Computed values

hexagonal tungsten sulfoselenide (WSeS) [P-6m2, No. 187]
functional: HSE06+D3
calculated minimum direct energy gap: 1.43 eV
calculated band-gap energy (incl. SOC): 1.10 eV
mass density: 9.05 g/cm3
formation energy ΔE_cp relative to the most competing phases: 25 meV atom⁻¹
observed: WSeS (P3m1): optical gap = 1.9 eV (film, 1 layer, 0 K, photoluminescence); WSeS (alloy, P63/mmc): optical gap = 1.77 eV (1 layer, micro-photoluminescence peak)

C15 NbCo2 [Fd-3m, No. 227], neutral Nb vacancy defect, in the niobium-rich limit
functional: r²SCAN
unrelaxed defect formation energy: 2.87 eV
change in net magnetisation: -0.5 μ_B

tetragonal niobium nitride (NbN) [I4_1md, No. 109]
functional: r²SCAN
remark: signs depend on the cell's orientation
piezoelectric strain constant d15: -0.3 pC/N
piezoelectric strain constant d31: 1.3 pC/N
piezoelectric strain constant d33: -3.2 pC/N

orthorhombic tungsten carbide W4C3 [Cmmm, No. 65]
functional: r²SCAN
ΔE_f: 0.05 eV per atom

triclinic barium nickel cobalt fluoride BaNiCo2F8 [P-1, No. 2]
functional: r²SCAN+U
absolute value of eQV_zz/h at the nickel nucleus: 8.38 MHz
maximum nickel nuclear quadrupole resonance (NQR) frequency: 4.30 MHz
electric field gradient V_zz at Co: 6.42 ×10²¹ V/m²
asymmetry parameter of the electric field gradient at Co: 0.72
absolute value of eQV_zz/h at the cobalt nucleus: 65.2 MHz
maximum cobalt nuclear quadrupole resonance (NQR) frequency: 13.2 MHz

tetragonal intermetallic Y5Ag [P4/mmm, No. 123], (110) slab, 10.0-Å-thick slab
functional: GGA-PBEsol
work function: 2.94 eV

Tl2Ta3O6(TeO3)F3 [P213]
functional: HSE
calculated minimum direct energy gap: 5.56 eV

Mn3Fe4Co2Ni [Pmmm], (110) surface, 8.0 Å film
functional: GGA-PBEsol
remark: doubtful
magnetization M: 0.75 μB/atom

C5H8S2 [P21/c]
functional: evGW0
calculated band gap: 6.79 eV

tetragonal ordered Mg0.8Cd0.2Te [I-4, No. 82], (210) slab, against: water
functional: r²SCAN+rVV10
surface semi-local DFT ionization potential (IP): 6.05 eV
surface EA (semi-local DFT): 3.38 eV

triclinic ordered TiGe0.25Si1.75 [P-1, No. 2]
functional: r²SCAN
mean atomic volume: 14.4 Å³/atom

BaCaMgAsP [Cmc21], P vacancy
functional: r²SCAN+rVV10 with HSE06 band edges
remark: further charges may be stable
300 K emission peak width (FWHM) for capture of a CBM electron by the +2 charge state: 0.32 eV

triclinic intermetallic Mo2Pd4Pt3 [P-1, No. 2]
functional: r²SCAN
Im ε_inter at ħω = 0.5 eV: 120
Im ε_inter at ħω = 0.75 eV: 87
Im ε_inter at ħω = 1 eV: 73
Im ε_inter at ħω = 1.25 eV: 61
Im ε_inter at ħω = 1.5 eV: 52
Im ε_inter at ħω = 2 eV: 43

hexagonal calcium lanthanum gold antimonide CaLaAu2Sb2 [P6_3/mmc, No. 194]
functional: r²SCAN+rVV10
density of states at the Fermi level with spin-orbit coupling: 0.34 per eV per atom

trigonal Gd3O3N [P-31m, No. 162]
functional: HSE
calculated band gap: 1.57 eV

SiO2 [Pna21]
functional: r²SCAN
electric field gradient V_zz at Si: -0.27 ×10²¹ V/m²
asymmetry parameter of the electric field gradient at Si: 0.17